compound	unit cell volume (lab-measured) [Å³]
LaRu4B4 (NdCo4B4 type, P42/n, 18 atoms per cell)	228.1
CoVSb (C1_b half-Heusler, F-43m, 12 atoms per cell, 298 K)	195.2
Ba2MnP2O8 (P21/c, Z = 4, diffraction)	774.2
LaCoGeH (P4/nmm, 8 atoms per cell)	130.6